Simulation summary

2H delafossite copper indium oxide (under 8 GPa) was studied in DFT (PBEsol), where its calculated band gap equals 0.52 eV.

CuZn<sub>3</sub>Te<sub>4</sub> (Pmn2<sub>1</sub>, orthorhombic) was studied in DFT (PBE), where its calculated band gap equals 0.00 eV.

Within GW (G0W0 from r2SCAN), AlAsSe3 (Cmc21) (start: r²SCAN) is found to have a calculated band gap of 1.84 eV.

Within DFT (PBEsol), Na3As-type lithium phosphide ((0001) in-plane biaxial strain of +1%) is found to have a calculated band gap of 0.64 eV.

Within HSE06@PBE, zinc oxide (ZnO) (F-43m, cubic) (under 3 GPa) is found to have a calculated band gap of 2.50 eV. As measured, ZnO (zinc blende, F-43m) at ambient pressure has a band gap of 3.27 eV.

iridium (Ir) (+2.4% uniaxial deformation along [001]) was studied in PBEsol+SOC, where its calculated band gap equals 0.00 eV. Measurements on unstrained Ir (fcc, Fm-3m) find a band gap of 0 eV (a metal, no gap).

zinc telluride (ZnTe) was studied in DD-RSH-CAM with spin-orbit coupling, where its calculated band gap equals 2.50 eV. As measured, it has a band gap of 2.26 eV (298 K).

LuBiCl<sub>6</sub> (R-3, rhombohedral) was studied in hybrid DFT (HSE06), where its calculated band gap equals 4.64 eV.

KZn2As2 (I4/mmm) was studied in r2SCAN+rVV10, where its calculated band gap equals 0.00 eV.

vanadium monosulfide (VS) (P6<sub>3</sub>/mmc, hexagonal) was studied in DFT (r2SCAN), where its calculated band gap equals 1.20 eV.

Within DFT (PBEsol), ordered In<sub>0.5</sub>Ga<sub>0.5</sub>N (R3m, rhombohedral) (+3% uniaxial deformation along [0001]) is found to have a calculated band gap of 0.00 eV. As measured, In0.5Ga0.5N (alloy, wurtzite, P63mc) has a band gap of 1.75 eV (film, 295 K, optical absorption).

Within HSE06@PBE, Ga<sub>2</sub>AlAs<sub>3</sub> (P6<sub>3</sub>mc, hexagonal) is found to have a calculated band gap of 1.54 eV.

Cd<sub>2</sub>BeS<sub>3</sub> (P3m1, trigonal) was studied in GW (G0W0 from PBE), where its calculated band gap equals 2.59 eV.

Within hybrid DFT (HSE06), PbHg2Br3Cl3 (R3) is found to have a calculated band gap of 2.16 eV.

Within DFT (r2SCAN), CaF2-type nickel disilicide (under 15 GPa) is found to have a calculated band gap of 0.00 eV.

CoFe3O6 (Cm) was studied in hybrid DFT (HSE06), where its calculated band gap equals 3.16 eV.

w-boron nitride (P6<sub>3</sub>mc, hexagonal) ((11-20) in-plane biaxial strain of +0.8%) was studied in GW (G0W0 from PBEsol), where its calculated band gap equals 6.68 eV. When unstrained BN (phase not stated) is measured, the band gap is 5.9 eV (298 K).

Within G0W0 with spin-orbit coupling, cesium nitrate (CsNO<sub>3</sub>) (Pmmn, orthorhombic) is found to have a calculated band gap of 7.24 eV.

Within revPBE+D3, selenium monosulfide (SeS) (P2, monoclinic) (under 4.5 GPa) is found to have a calculated band gap of 0.32 eV.

Within hybrid DFT (HSE06), cubic cesium tin iodide (Pm-3m, cubic) is found to have a calculated band gap of 0.66 eV.

NbN (I41md) was studied in TASK, where its calculated band gap equals 0.56 eV. As measured, NbN (phase not stated) has a band gap of 0 eV (a metal, no gap).

Within GW (G0W0 from PBE), HfNiSi (F-43m) (at 2 GPa) is found to have a calculated band gap of 1.31 eV.

Within hybrid DFT (HSE06), Li<sub>2</sub>MgBr<sub>4</sub> (I-42m, tetragonal) is found to have a calculated band gap of 5.80 eV.

Li2CeI2Cl4 (C2/m) was studied in hybrid DFT (HSE06), where its calculated band gap equals 1.95 eV.

Within DFT (r2SCAN), LiNdS<sub>2</sub> (Pmma, orthorhombic) (remark: 4f levels left out) is found to have a calculated band gap of 0.00 eV.

TiTaSi<sub>2</sub> (P4/mmm, tetragonal) was studied in DFT (PBEsol), where its calculated band gap equals 0.00 eV.

Within HSE06@PBE, potassium tetrabromoplatinate(II) (K<sub>2</sub>PtBr<sub>4</sub>) (P4/mmm, tetragonal) is found to have a calculated band gap of 2.74 eV.

scheelite strontium tungstate (I4<sub>1</sub>/a, tetragonal) was studied in hybrid DFT (HSE06), where its calculated band gap equals 6.07 eV.

GeSb<sub>2</sub>Se<sub>2</sub>Te<sub>2</sub> (R-3m, rhombohedral) (under 4 GPa) was studied in DFT (PBEsol), where its calculated band gap equals 0.00 eV.

VCoGa<sub>8</sub> (P4/nmm, tetragonal) was studied in DFT (r2SCAN), where its calculated band gap equals 0.00 eV.

Within HSE06@PBE, ordered MoSe<sub>0.75</sub>Te<sub>1.25</sub> (Pm, monoclinic) ((001) in-plane biaxial strain of -2%) is found to have a calculated band gap of 1.16 eV.

vacancy-ordered double perovskite cesium titanium bromide was studied in DFT (r2SCAN), where its calculated band gap equals 1.85 eV. Experimentally, it has an optical gap of 1.9 eV (powder, diffuse reflectance).